Simulation summary

## orthorhombic Ge1 Si2 (Amm2)
MS1 results
calculated largest eigenvalue gap in the neighborhood of the Fermi level: 0.799 eV
calculated gap between the highest occupied and lowest unoccupied levels: 0.799 eV

## WO3 (P-421m)
PBEsol results
calculated largest eigenvalue gap in the neighborhood of the Fermi level: 1.191 eV
calculated gap between the highest occupied and lowest unoccupied levels: 1.191 eV
measured: WO3 (phase not stated): band gap 2.8 eV (indirect, approximate)

## rhombohedral S1 Sb4 Se1 Te4 (R3m), arsenic at the sulfur position, 1 of 4 replaced
HSE06+D3(BJ) results
calculated largest eigenvalue gap in the neighborhood of the Fermi level: 0.287 eV
calculated gap between the highest occupied and lowest unoccupied levels: 0.000 eV

## monoclinic H4 I2 O2 Sr1 (C2/m), tellurium at the iodine position, 1 of 6 replaced
HISS results
calculated largest eigenvalue gap in the neighborhood of the Fermi level: 2.708 eV
calculated gap between the highest occupied and lowest unoccupied levels: 1.966 eV
cell spin magnetic moment: 1 Bohr magnetons
maximum atom-resolved spin moment: 0.522 Bohr magnetons

## orthorhombic Br2 I2 Nb1 (Immm)
HSE06+SOC results
calculated largest eigenvalue gap in the neighborhood of the Fermi level: 1.724 eV
calculated gap between the highest occupied and lowest unoccupied levels: 1.724 eV

## CsH (P63/mmc), neutral H vacancy, 36-atom cell
DD-r²SCANH results
calculated largest eigenvalue gap in the neighborhood of the Fermi level: 2.383 eV
calculated gap between the highest occupied and lowest unoccupied levels: 2.021 eV
cell spin magnetic moment: 1 Bohr magnetons
maximum atom-resolved spin moment: 0.015 Bohr magnetons
measured: CsH (Fm-3m): band gap 4.4 eV (at zero pressure)

## monoclinic lithium hexafluorovanadate(III), neutral missing lithium atom (site 5 of 5), 60-atom supercell
HISS results
remark: doubtful
calculated largest eigenvalue gap in the neighborhood of the Fermi level: 1.178 eV

## tetragonal Ag2 Mg1 Se4 Ti1 (I-4), neutral titanium antisite on the magnesium site, 32-atom supercell
r²SCAN results
calculated largest eigenvalue gap in the neighborhood of the Fermi level: 0.966 eV
calculated gap between the highest occupied and lowest unoccupied levels: 0.118 eV

## tetragonal Al3 As1 P2 (P-4m2)
r²SCAN+D3(BJ)-ATM results
calculated largest eigenvalue gap in the neighborhood of the Fermi level: 1.752 eV
calculated gap between the highest occupied and lowest unoccupied levels: 1.752 eV

## trigonal Al3 In1 P2 Sb2 (P3m1), neutral indium antisite on the phosphorus site (next to 3 Al and 1 In), 32-atom supercell
HSE06 results
calculated largest eigenvalue gap in the neighborhood of the Fermi level: 0.325 eV
calculated gap between the highest occupied and lowest unoccupied levels: 0.000 eV

## trigonal Cl1 H2 I3 Y2 (P3m1), neutral chlorine antisite on the iodine site (site 3 of 3), 32-atom supercell
HSE06+D3 results
calculated largest eigenvalue gap in the neighborhood of the Fermi level: 4.014 eV
calculated gap between the highest occupied and lowest unoccupied levels: 4.014 eV

## monoclinic Br2 Cl1 Cs4 H1 (P2/m)
WC results
calculated largest eigenvalue gap in the neighborhood of the Fermi level: 3.436 eV
calculated gap between the highest occupied and lowest unoccupied levels: 3.436 eV

## monoclinic Ba2 O7 P1 V1 (Cm), neutral missing oxygen atom (site 2 of 5), 33-atom supercell
HSE06 results
calculated largest eigenvalue gap in the neighborhood of the Fermi level: 3.938 eV
calculated gap between the highest occupied and lowest unoccupied levels: 3.938 eV

## cubic magnesium peroxide, antimony at the magnesium position, 1 of 16 replaced
mBJ results
calculated largest eigenvalue gap in the neighborhood of the Fermi level: 2.586 eV
calculated gap between the highest occupied and lowest unoccupied levels: 0.000 eV
measured: MgO2 (Pa-3): optical gap 4.41 eV (nanostructure, UV-Vis absorption)

## 15R-silicon carbide, gold at the silicon position (site 2 of 5), 1 of 20 replaced
HSE06 results
calculated largest eigenvalue gap in the neighborhood of the Fermi level: 0.799 eV
calculated gap between the highest occupied and lowest unoccupied levels: 0.000 eV
measured: undoped SiC (15R, R3m): band gap 3.0 eV (indirect)

## CdHgZn3Te5 (P1), neutral Te interstitial, 30-atom cell
PBEsol results
calculated largest eigenvalue gap in the neighborhood of the Fermi level: 0.393 eV
calculated gap between the highest occupied and lowest unoccupied levels: 0.393 eV

## monoclinic Hf1 K2 Pb1 Se4 (P2/m), tantalum at the hafnium position, 1 of 4 replaced
HSE06 results
calculated largest eigenvalue gap in the neighborhood of the Fermi level: 1.296 eV
calculated gap between the highest occupied and lowest unoccupied levels: 1.296 eV
cell spin magnetic moment: 1 Bohr magnetons
maximum atom-resolved spin moment: 0.638 Bohr magnetons

## rhombohedral Cl1 F4 K5 (R-3m), barium at the potassium position (site 2 of 3), 1 of 15 replaced
vdW-DF-cx results
calculated largest eigenvalue gap in the neighborhood of the Fermi level: 4.830 eV
calculated gap between the highest occupied and lowest unoccupied levels: 0.000 eV

## orthorhombic Ag2 Ge1 K2 S4 (Fddd)
HSE06 results
calculated largest eigenvalue gap in the neighborhood of the Fermi level: 2.898 eV
calculated gap between the highest occupied and lowest unoccupied levels: 2.898 eV

## In3GaSe4 (R3m), Zn substituting for In (site 2 of 3), 1 in 12
HSE06+D3(BJ) results
calculated largest eigenvalue gap in the neighborhood of the Fermi level: 0.798 eV
calculated gap between the highest occupied and lowest unoccupied levels: 0.000 eV

## In5AlP5As (Pm), Zn substituting for In (site 1 of 5), 1 in 20
HSE06 results
calculated largest eigenvalue gap in the neighborhood of the Fermi level: 1.462 eV
calculated gap between the highest occupied and lowest unoccupied levels: 0.000 eV

## tetragonal ordered Cd<sub>0.5</sub>Hg<sub>0.5</sub>S (I-42d), neutral missing sulfur atom, 32-atom supercell
GW (G₀W₀@r²SCAN) results
calculated largest eigenvalue gap in the neighborhood of the Fermi level: 1.602 eV
calculated gap between the highest occupied and lowest unoccupied levels: 1.602 eV

## In2PAs (Cc), neutral In vacancy (site 2 of 4), 32-atom cell
r²SCAN results
calculated largest eigenvalue gap in the neighborhood of the Fermi level: 0.584 eV
calculated gap between the highest occupied and lowest unoccupied levels: 0.000 eV

## monoclinic ordered GaP<sub>0.375</sub>As<sub>0.625</sub> (P2), neutral phosphorus antisite on the arsenic site (site 2 of 3), 32-atom supercell
HISS results
calculated largest eigenvalue gap in the neighborhood of the Fermi level: 2.327 eV
calculated gap between the highest occupied and lowest unoccupied levels: 2.327 eV